LiCuGa2Se4 in I-4, +1.5% uniaxial strain along [110], other dimensions held
functional: DFT-PBEsol
remark: doubtful
mean electronic dielectric constant ε_∞: 8.501
direction-averaged n(0): 2.916

glassy SiAlBOx (Si:Al:B = 48:33:19)
functional: r²SCAN+rVV10
remark: a learned potential made the glass
mass density ρ_m: 2.401 g/cm³
Young modulus: 74.855 GPa
⟨CN_cation⟩: 3.895
average bond length d_avg: 1.641 Å
E_form: -2.930 eV atom⁻¹

MgCoP4O12 in C2/c
functional: r²SCAN+U
B/G: 1.58
compressional wave velocity: 6.39 km/s
shear wave velocity: 3.74 km/s
Debye velocity: 4.15 km/s
Debye temperature θ_D: 542 K
glass limit of κ_lat: 1.5 W/mK

tetragonal intermetallic ZrNi2Au in I-4m2, #119
functional: DFT-r2SCAN
imaginary part of the interband dielectric function at 3 eV: 26
imaginary part of the interband dielectric function at 5 eV: 6.3

hexagonal YGaO3 in P63cm, #185
functional: DFT-r2SCAN
mass per unit volume: 5.58 g/cm³
signed distance to the hull of all other phases (positive above): 38 meV per atom
E_coh per atom: 6.09 eV atom⁻¹

C6H10Cu4I4N8S2 in P-1
functional: r²SCAN+rVV10
elastic stiffness constant C45: 1.1 GPa
elastic stiffness constant C46: -0.8 GPa
elastic stiffness constant C56: 2.3 GPa

orthorhombic intermetallic Li4PdCd in Cmcm, #63
functional: DFT-r2SCAN
calculated band gap E_g: 0.00 eV

monoclinic intermetallic Cu2Au6Zn in C2/m, #12
functional: DFT-r2SCAN
density of states at the Fermi level with spin-orbit coupling: 0.25 per eV per atom

tetragonal intermetallic Mn2Ni9Ga in P4/mmm, #123
functional: DFT-r2SCAN
optical dielectric constant (real part, 633 nm): -3.2
imaginary part of the dielectric constant at a wavelength of 633 nm: 30

Ba3SrAl2Os2O12 in Pn-3m, (110) surface
functional: DFT-r2SCAN
remark: may be polar
γ_surf: 1.39 J/m^2

huntite-type neodymium gallium borate, N substitutional on O, Wyckoff 9e, x = 0.59, y = 0, z = 0.5
functional: r²SCAN with HSE06 band edges
remark: further charges may be stable
no. of unpaired electrons for defect charge 0: 1
no. of unpaired electrons for defect charge -1: 0.00

monoclinic thallium cadmium bromide Tl3CdBr6 in P21/c, #14
functional: r²SCAN+rVV10
mean net atomic charge of Tl from Bader analysis: 0.77 e
mean net atomic charge of Cd from Bader analysis: 1.07 e
mean net atomic charge of Br from Bader analysis: -0.56 e

AgZnNbO4 in I-4
functional: DFT (LDA)
remark: doubtful: it includes the strain energy of another functional's geometry
E_f: -1.88 eV atom⁻¹

KNbO3/K0.5Ag0.5TaO3 on KNbO3(001)
functional: a dielectric-dependent hybrid+SOC
valence band offset E_v(first layer) − E_v(second layer): -0.063 eV
calculated E_g(first layer): 2.889 eV
calculated E_g(second layer): 3.576 eV

tetragonal silver tungsten selenide Ag2WSe4 in I-42m, #121
functional: r²SCAN+rVV10 and r²SCAN
maximum thickness-shear electromechanical coupling coefficient k²: 0.4 %
maximum effective transverse piezoelectric stress constant of a clamped thin film: 0.06 C/m2
maximum harvesting FOM (e_31,f)²/(ε_0ε_r): 0.06 GPa

β-Li3TaO4 in C2/c, -1% uniaxial strain along [001]
functional: DFT-r2SCAN
harmonic mean of the directional hole effective masses: 1.835 mₑ
energy relative to the unstrained structure: 0.647 meV per atom
uniaxial stress (+ tensile, − compressive): -1.816 GPa

monoclinic intermetallic MnZn6Ga2 in C2/m, #12
functional: DFT-r2SCAN
total magnetic moment per atom: 0.00 μB/atom

NaYRuH6 in F-43m, Ru on Y's site
functional: r²SCAN with HSE06 band edges
remark: further charges may be stable
no. of unpaired electrons for defect charge +1: 2
no. of unpaired electrons for defect charge 0: 1
no. of unpaired electrons for defect charge -1: 0.00
no. of unpaired electrons for defect charge -2: 1

Cd4Te3Se in Pmm2, (100) surface, ending in Cd2Te2 over Cd2TeSe, from the bulk band edges
functional: r²SCAN+rVV10
surface ionization potential (IP): 5.59 eV

tetragonal bismuth copper indium selenide BiCu2InSe4 in I-42m, #121
functional: r²SCAN+rVV10
calculated smallest direct band-gap energy E_g,dir: 1.09 eV
calculated band-gap energy (incl. SOC): 0.44 eV

Ru2FeSn in Fm-3m
functional: DFT-r2SCAN
Ru magnetic moment: 0.56 μB
Fe magnetic moment: 3.35 μB
experiment: ordered moment 0.4 μB (for Ru, 15 K, neutron powder diffraction), ordered moment 3.16 μB (for Fe, at 15 K, by neutron diffraction, on a powder)

monoclinic intermetallic Ti3Nb2In2 in C2/m, #12
functional: DFT-r2SCAN
E_f: -0.14 eV atom⁻¹

hexagonal FeGe in P6/mmm, +2.4% uniaxial strain along [11-20], other dimensions held
functional: DFT-PBEsol
average DOS within approximately ±0.2 eV of the Fermi level: 0.854 states/eV per atom
degree of spin polarisation around E_F: -55.19 %
largest single-site spin moment (m_max): 1.451 μB
uniaxial stress (+ tensile, − compressive): 6.541 GPa
experiment: unstrained FeGe (P6/mmm): ordered moment 1.6 μB (single crystal, for Fe, 4.2 K, single-crystal neutron diffraction)

Y2CrGaC in P4/mmm
functional: DFT-r2SCAN
maximum ρλ over the transport axes: 39.0 ×10⁻¹⁶ Ω m²